[r²SCAN] Sr2PdIrO6 (C2/m), at 300 K: median MFP of heat-carrying phonons = 42 nm, median heat-carrier speed = 2.8 km/s, κ-weighted median phonon relaxation time = 14 ps
[r2SCAN+rVV10 with HSE06 band edges] trigonal AgScP2Se6 (P-31c), Sb-for-Se substitution (SbSe) (remark: further charges may be stable): ZPL energy for electron capture by the 0 charge state = 1.31 eV, relaxation energy for electron capture in charge state 0 = 0.31 eV, average phonon energy for electron capture in charge state 0 = 23 meV, classical electron capture barrier ΔEb (initial charge 0) = 0.82 eV, free-to-bound emission peak (radiative electron capture, initial q = 0) = 1.00 eV, PL FWHM (300 K, electron capture, initial charge 0) = 0.31 eV
[PBEsol] tetragonal In2AsSb(110) (I-42d), t_film = 6.7 Å: calculated minimum vertical band gap = 0.512 eV [measured: InAs0.50Sb0.50 (alloy, zinc blende, F-43m): band gap 0.11 eV (film, 5 K, magneto-infrared transmission)]
[r²SCAN] tetragonal Sr2Au3InGe4 (P-4m2): imaginary dielectric function ε2 (interband only) at 0.5 eV = 73, imaginary dielectric function ε2 (interband only) at 0.75 eV = 41, imaginary dielectric function ε2 (interband only) at 1 eV = 20, imaginary dielectric function ε2 (interband only) at 1.25 eV = 15, imaginary dielectric function ε2 (interband only) at 1.5 eV = 14, imaginary dielectric function ε2 (interband only) at 2 eV = 18
[r2SCAN+rVV10 shifted to the HSE06 gap] orthorhombic CsK2SrCl5 (Immm): RI (long-wavelength limit) = 1.56, high-frequency dielectric constant ε∞ = 2.44, refractive index at a wavelength of 589 nm = 1.58, long-wavelength refractive-index anisotropy = 0.011, Δn at 589 nm = 0.012, Abbe no. = 47
[r²SCAN] tetragonal BiCu3Se4 (I-42m): volume per atom = 23.4 A^3/atom
[r2SCAN+rVV10] Ba4AgSe3 (Pmmm): volume magnetization μ0M = 0.013 T, spin polarization at EF = 9 %
[r2SCAN+rVV10] YBiTe3 (P21/m): conduction-band effective mass at 4° from [101] = 0.36 mₑ, electron effective mass along b = 0.50 mₑ, conduction-band effective mass at 18° from [10−1] = 13 mₑ
[r²SCAN] orthorhombic Rb4O8ICl3 (Imm2), uniaxial [010] strain of -2%: volume per atom = 20.3 A^3/atom
[r2SCAN+rVV10] monoclinic C2H3BF4LiN (P2_1/c): distance to the convex hull = 178 meV atom⁻¹, cohesive energy per atom = 4.83 eV/atom, calculated density = 1.73 g/cm^3
[r2SCAN+U+rVV10] trigonal VBr2 (P-3m1), 300 K: 50% quantile of the κL-weighted phonon frequency distribution for a 100 nm grain size = 65 cm⁻¹, 90% quantile of the κL-weighted phonon frequency distribution for a 100 nm grain size = 109 cm⁻¹
[r²SCAN] triclinic Sc5S7 (P-1): shear elastic modulus = 48 GPa, Young's modulus E = 118 GPa